DFT results

Q: What does r²SCAN and r²SCAN+rVV10 give for Ag3NbTe4 (P-43m) (remark: signs depend on the cell's orientation)?
A: The linear electrooptic coefficient r41 (electronic only) is 0.84 pm/V.

Q: What does DFT-r2SCAN give for Fe2Al3Si3 (P21/c) (at 600 K)?
A: The cubic force at classical thermal amplitudes (% of harmonic) is 20, the percentage of the inverse lifetime of heat-carrying phonons due to four-phonon collisions is 19 and the coherence contribution to lattice thermal conductivity in percent is 58.

Task: estimate the r²SCAN-L result for beryllium diphosphide (C2/c) (remark: doubtful: it includes the strain energy of another functional's geometry).
Answer: formation energy -0.4 eV atom⁻¹

Q: What does DFT-r2SCAN give for Ge2B2O5 (P1)?
A: The maximum TSM electromechanical coupling k² is 5.5 %, the maximum e_31,f is 0.56 C/m² and the largest piezoelectric energy harvesting (PEH) figure of merit is 3.3 GPa.

Task: estimate the DFT-r2SCAN result for low-temperature Ag7PS6 argyrodite.
Answer: bulk-to-shear modulus ratio 3.52, v_l 3.44 km s⁻¹, transverse speed of sound 1.56 km s⁻¹, average acoustic velocity 1.76 km s⁻¹, Debye temperature 192 K and κ_L,min 0.49 W/mK

Q: What does DFT-PBEsol give for Ga2PbTe4 (C2/m)?
A: The electronic density of states near the Fermi level (within about 0.2 eV) is 0.224 states/eV per atom, the Hill shear modulus is 12.21 GPa, the Hill-averaged Young's modulus is 30.80 GPa, the polycrystalline Poisson's ratio ν (Hill average) is 0.262, the polycrystalline longitudinal sound velocity is 2.446 km s⁻¹ and the S-wave velocity of the polycrystalline material is 1.390 km s⁻¹.

Task: estimate the HSEsol result for HoPO4 (I41/amd) (remark: without LO-TO splitting).
Answer: highest phonon wavenumber at q = 0 (without LO–TO splitting) 1095 cm⁻¹
Measurements on it find a highest zone-centre phonon of 1055 cm⁻¹ (295 K, micro-Raman).

Task: estimate the DFT-r2SCAN result for ZrNb3Fe8 (R3m).
Answer: net magnetization 1.17 T and electron spin polarisation at ε_F 33 %

Q: What does DFT-PBEsol give for MnFe8Pd2Ni (Pmm2) (remark: doubtful)?
A: The mean atomic volume is 12 Å^3/atom.

Q: What does r²SCAN+U give for NaAg2CeCl6 (P2_1/c)?
A: The E_VBM − E_VBM(opposite spin) is 0.88 eV and the conduction band edge splitting ΔE_c between spin channels is 0.50 eV.

Q: What does DD-RSH-CAM give for a missing I atom in NdBi2O4I (P4/mmm) (remark: 4f levels left out)?
A: The E(+/0) - E_VBM is 2.45 eV and the E_CBM - E(+/0) is 0.00 eV.

Task: estimate the r²SCAN+rVV10 result for hexagonal VB2(10-11)/face-centered cubic Au(111), fit 2.
Answer: work per unit area to separate the interface into two free surfaces 2.21 J/m², shortest interatomic distance across the interface 2.20 Å and contact potential V_c -0.433 eV

Q: What does DFT-PBEsol give for Co2PtCu8 (C2/m)?
A: The net magnetic moment μ is 0.3 μB per atom.

Task: estimate the DFT-r2SCAN result for the (100) surface of In3AsSb2 (C2/m) (9.1 Å film).
Answer: ⟨d_NN⟩ 2.844 Å, slab thickness between the outermost nuclei 8.661 Å and smallest interatomic separation 2.398 Å

Q: What does r²SCAN shifted to the HSE06 gap give for strontium aluminate (P6_122)?
A: The zero-frequency electronic refractive index is 1.63, the electronic part of the relative permittivity (ε_el) is 2.66, the refractive index at 589 nm is 1.65, the zero-frequency electronic birefringence Δn(0) is 0.003, the double refraction for 589 nm light is 0.002 and the Abbe number is 60.
Experiment gives SrAl2O4 (P21) a refractive index of 1.663 (at 589 nm, greatest principal value).

Q: What does DFT-r2SCAN give for nickel monoaluminide (C2/m)?
A: The imaginary part of the interband dielectric function at 3 eV is 12 and the imaginary part of the interband dielectric function at 5 eV is 11.

Q: What does DFT-HSE06 give for Mn5Fe (P-62m)?
A: The electronic density of states near the Fermi level (within about 0.2 eV) is 0.770 states/eV per atom.

Task: estimate the DFT-r2SCAN result for Ca2MgPd2 (Immm).
Answer: average Bader volume of Ca 15.1 Å^3, average Bader volume of Mg 10.7 Å^3 and average Bader volume of Pd 36.1 Å^3

Q: What does DFT-r2SCAN give for Sr3Au2Sn2 (C2/m)?
A: The mean atomic volume is 31 Å^3/atom.

Q: What does r²SCAN+D4 give for ZrGeTe4 (Cmc21)?
A: The length of lattice vector a is 4.013 Å, the unit cell dimension b is 16.370 Å and the c is 11.098 Å.
Experimentally, it has a = 3.986, b = 15.95, c = 11.021 Å (orthorhombic layered, single crystal XRD, on the paper's own axes).

Task: estimate the DFT-r2SCAN result for Pt4Ge3Si (Pm).
Answer: plasma energy ħω_p 4.40 eV, √⟨v_F²⟩ 7.16 ×10⁵ m/s, λ × ρ_0 19.3 ×10⁻¹⁶ Ω m², ħω_p,min 4.04 eV, largest intraband plasma frequency 4.65 eV and electrical resistivity times electron mean free path (ρ·λ) for transport along the best axis 17.7 ×10⁻¹⁶ Ω m²

Q: What does DFT-r2SCAN give for Ba2NiPd3Sb4 (P-4m2)?
A: The unscreened Drude plasma energy is 3.94 eV, the lowest principal unscreened plasma frequency is 1.55 eV, the lowest plasmon excitation energy is 12.14 eV, the plasmonic quality factor −ε_1/ε_2 at 633 nm is 0.36, the solar absorptance of an opaque sample is 45 % and the daylight transmission at 10 nm thickness is 49 %.

Q: What does DFT-r2SCAN give for Sr2ZnMoO6 (I4/m)?
A: The effective hole mass parallel to the ab plane is 0.91 m₀ and the c-axis hole mass m_h,c is 1.6 m₀.

Task: estimate the DFT-r2SCAN result for LuBiO4 (C2/c).
Answer: electronic part of the relative permittivity (ε_el) 5.92, lattice contribution to the permittivity ε_latt 16.0, index of refraction 2.43, birefringence 0.184, electronic zero-frequency reflectivity R(0) 0.174 and optical polarizability 11.3 Å³ per formula unit